Laboratory data

## NdCuSb2 (P4/nmm, 8 atoms per cell, diffraction)
Experimental results
volume of the conventional unit cell: 185.2 Å³